With hybrid DFT (HSE06), we obtain for NiZn₂K₃Na₃O₆ (space group P31m) a net spin moment of 0.2 Bohr magnetons per atom.

With hybrid DFT (HSE06), we obtain for Np₄S₃O (space group Pm-3m) a net spin moment of 2.1 Bohr magnetons per atom.

Calculations on SbB₃O₆ (space group P2₁3) with hybrid DFT (HSE06) yield a net spin moment of 0.0 Bohr magnetons per atom.

Calculations on Y2Co4Si3P (space group P4mm) with DFT (r2SCAN) yield a net spin moment of 0.1 Bohr magnetons per atom.

Calculations on UInFeS₃ (space group Cmcm) with DFT (r2SCAN) yield a net spin moment of 0.2 Bohr magnetons per atom.

Calculations on Re₃WS₆Te₂ (space group P3m1) with rVV10 yield a net spin moment of 0.1 Bohr magnetons per atom.

Calculations on RhFeSr₃O₇ (space group I4mm) with r2SCAN+U yield a net spin moment of 0.0 Bohr magnetons per atom.

With optPBE-vdW, we obtain for FeGe₂F₆ (space group P-1) (under biaxial strain of -3% in the (001) plane) a net spin moment of 0.4 Bohr magnetons per atom.

With hybrid DFT (HSE06), we obtain for Heusler HfCo2Sn (space group Fm-3m) a net spin moment of 0.5 Bohr magnetons per atom. In the lab, it shows a saturation moment per atom of 0.3925 μB.

With DFT (r2SCAN), we obtain for IrY₂ (space group Pnma) a net spin moment of 0.0 Bohr magnetons per atom.

Calculations on TaRuPb₂O₆ (space group P4/mmm) (under biaxial strain of -1% in the (110) plane) with DFT (r2SCAN) yield a net spin moment of 0.1 Bohr magnetons per atom.

With r2SCANh, we obtain for BeZn₇Mg₁₆Se₁₆S₈ (space group Pm) a net spin moment of 0.0 Bohr magnetons per atom.

Calculations on the (110) Al₅Pd₄Mn surface (space group P4/mmm) (t_film = 4.3 Å) with DFT-PBEsol yield a net spin moment of 0.3 Bohr magnetons per atom.

Calculations on Al₂Pt₂RuCoTi₂ (space group C222) with HISS yield a net spin moment of 0.3 Bohr magnetons per atom.

With DFT (r2SCAN), we obtain for ReYbSr₂O₆ (space group Fm-3m) a net spin moment of 0.1 Bohr magnetons per atom.

Calculations on Ho₂Se₃ (space group Fddd) with r2SCAN+rVV10 (remark: 4f moments left out) yield a net spin moment of 0.0 Bohr magnetons per atom.

Calculations on Ti₅Ge₃ (space group P6₃/mcm) with r2SCAN0 yield a net spin moment of 0.1 Bohr magnetons per atom.

Calculations on BaZnIn6 (space group P4/mmm) with DFT (r2SCAN) yield a net spin moment of 0.0 Bohr magnetons per atom.

Calculations on Be₄SbO₇ (space group F-43m) with DFT (r2SCAN) yield a net spin moment of 0.1 Bohr magnetons per atom.

Calculations on MnScLaGe₂ (space group I-4m2) with DFT (r2SCAN) yield a net spin moment of 0.0 Bohr magnetons per atom.

Calculations on GaPdLiF₆ (space group P-31c) with DFT (r2SCAN) yield a net spin moment of 0.0 Bohr magnetons per atom.

With DFT (r2SCAN), we obtain for Cr₆Ti₇ (space group C2/m) a net spin moment of 0.0 Bohr magnetons per atom.

With r2SCAN+rVV10, we obtain for Cs2CrSe3 (space group Cmcm) a net spin moment of 0.3 Bohr magnetons per atom.

Calculations on PtTiTe3S (space group P3m1) (on the lattice of PtPdTe3S) with r2SCAN+SOC yield a net spin moment of 0.1 Bohr magnetons per atom.

With DFT-PBEsol, we obtain for Y3FeC (space group Cmcm) a net spin moment of 0.0 Bohr magnetons per atom.

Calculations on FeCoGeSi (space group P21) with DFT (r2SCAN) yield a net spin moment of 0.3 Bohr magnetons per atom.

With DFT (r2SCAN), we obtain for CoFe₅Hf₆ (space group Immm) a net spin moment of 0.0 Bohr magnetons per atom.

Calculations on CrGaNa₂O₄ (space group P2/m) with r2SCAN+U yield a net spin moment of 0.0 Bohr magnetons per atom.

With DFT (r2SCAN), we obtain for InPdF₅ (space group Pnna) a net spin moment of 0.0 Bohr magnetons per atom.

Calculations on PtCr₂WC (space group P4/mmm) ((001) biaxial strain, ε∥ = +1%, ε⊥ = 0) with hybrid DFT (HSE06) yield a net spin moment of 0.1 Bohr magnetons per atom.

With hybrid DFT (HSE06), we obtain for Zn28PdO30 (space group Cm) a net spin moment of 0.0 Bohr magnetons per atom.

Calculations on Na3BiPu2Se6 (space group C2/m) with r2SCAN+rVV10 yield a net spin moment of 0.0 Bohr magnetons per atom.